Compound; Symmetry; Case; Theory; Remark; Result; experimental value
monoclinic Ni2Cu3Zn4; C2/m, #12; -; DFT (r2SCAN); metallic, and in good metals electrons carry most of the heat; "bulk over shear modulus 2.85; longitudinal sound speed 5.04 km/s; transverse sound speed 2.46 km/s; mean sound speed 2.77 km/s; Debye temperature 360 K; minimum lattice thermal conductivity 1.1 W/(m K)"; -
Pd3Sn4; R-3m; (10-11) surface, 11.0 Å film; DFT (PBEsol); -; density of states within about 0.2 eV of the Fermi level 0.443 states/eV per atom; -
InGaAs2; I-42d; interstitial H; r2SCAN+rVV10 with HSE06 band edges; further charges may be stable; "transition level above valence band (+1/-1) 0.80 eV; transition level below conduction band (+1/-1) 0.06 eV"; -
RuB2 on Si(111); -; -; DFT (r2SCAN); -; interface energy 1.00 J/m²; -
rhombohedral Zr3N2; R-3m, #166; -; DFT (r2SCAN); -; mean Bader charge (N) -1.93 e; -
tetragonal Fr2PdI2Cl4; I4/mmm, #139; -; r2SCAN+rVV10; -; "hole mass (in the ab plane) 1.8 m_e; hole mass (along c) 1.2 m_e"; -
rhombohedral SrCa2Ag2Al7; R-3m, #166; -; DFT (r2SCAN); metallic, and in good metals electrons carry most of the heat; "bulk over shear modulus 1.46; longitudinal sound speed 5.81 km/s; transverse sound speed 3.48 km/s; mean sound speed 3.85 km/s; Debye temperature 417 K; minimum lattice thermal conductivity 0.94 W/(m K)"; -
monoclinic Zr3Zn2Al4; C2/m, #12; -; DFT (r2SCAN); -; "reflectance (450 nm) 44 %; reflectance (550 nm) 47 %; reflectance (633 nm) 49 %; reflectance (650 nm) 50 %"; -
C24H24BN; I-42m; -; r2SCAN+rVV10; -; volume 9.7 Å³/atom; -
barium selenide (100) [Fm-3m] grown on Ba3P2O8 (0001) [R-3m]; -; -; r2SCAN+rVV10; -; "work of separation 0.529 J/m²; shortest distance across 3.02 Å; interface dipole 1.31 eV"; -
Y2Al; Pnma; -; DFT (r2SCAN); -; "wavelength (dip in reflectance) 470 nm; reflectance (dip in reflectance) 46 %"; -
orthorhombic CsYCdSe3; Cmcm, #63; -; vdW-DF2; -; "lattice constant a 4.405 Å; lattice constant b 16.354 Å; lattice constant c 11.489 Å"; a = 4.239, b = 15.819, c = 11.064 Å (153 K, diffraction, on the paper's own axes)
La2Ti2SiO9; C2/m; -; DFT (r2SCAN); -; mean longitudinal polar phonon 65 meV; -
monoclinic Sr2AgSn3; Cm, #8; -; BEEF-vdW; -; density of states within about 0.2 eV of the Fermi level 0.500 states/eV per atom; -
rhombohedral Sn4GeTe4Se; R3m, #160; -; r2SCAN+rVV10 and r2SCAN; -; "elastic constant (C11) 82.7 GPa; elastic constant (C12) 20.5 GPa; elastic constant (C13) 24.5 GPa; elastic constant (C33) 41.8 GPa; elastic constant (C44) 13.9 GPa; elastic constant (C14) 13.3 GPa"; -
tetragonal LaRuRhP2; I-4m2, #119; -; DFT (r2SCAN); -; "absorption of a small sphere in water (400 to 700 nm) 16 μm²/μm³; absorption of a small sphere in water (700 to 1350 nm) 7.1 μm²/μm³"; -
monoclinic Ba2LaAg5S6; C2/m, #12; n-type conduction; HSE06 + spin-orbit coupling; -; "Seebeck coefficient at 600 K (doping 1e+18 per cm³) -552 μV/K; Seebeck coefficient at 600 K (doping 1e+19 per cm³) -355 μV/K; Seebeck coefficient at 600 K (doping 1e+20 per cm³) -165 μV/K; Seebeck coefficient at 600 K (doping 1e+21 per cm³) -35 μV/K"; -
monoclinic Tl2UI4F2; C2/m, #12; -; r2SCAN+U; -; "nearest neighbours (U–F) 2.03 Å; nearest neighbours (U–I) 3.10 Å; nearest neighbours (Tl–I) 3.59 Å"; -
monoclinic In4AlSb3P2; Cm, #8; +0.5% biaxial strain in the (001) plane; DFT (r2SCAN); -; "energy relative to the unstrained cell 0.393 meV/atom; mean in-plane stress, positive in tension 0.417 GPa"; -
trigonal Ba4Nb2O9; P321, #150; -; hybrid DFT (HSE06); -; calculated band gap 5.28 eV; -
trigonal BaUHfS6; P-31c, #163; -; r2SCAN+rVV10 shifted to the HSE06 gap; -; "refractive index at 589 nm (across c) 2.86; refractive index at 589 nm (along c) 2.59"; -
tetragonal BaZnIn2Al; I-4m2, #119; -; DFT (r2SCAN); elastically unstable; density 5.82 g/cm³; -
rhombohedral Ba2CuO2Cl; R-3m, #166; at 300 K; DFT (r2SCAN); -; "frequency below which heat is carried in 100 nm grains (50%) 58 cm-1; frequency below which heat is carried in 100 nm grains (90%) 115 cm-1"; -
GaP; P42/mnm; -; hybrid DFT (HSE06); -; calculated smallest direct gap 2.121 eV; GaP (zincblende, F-43m): smallest direct gap = 2.78 eV (300 K, at zone centre)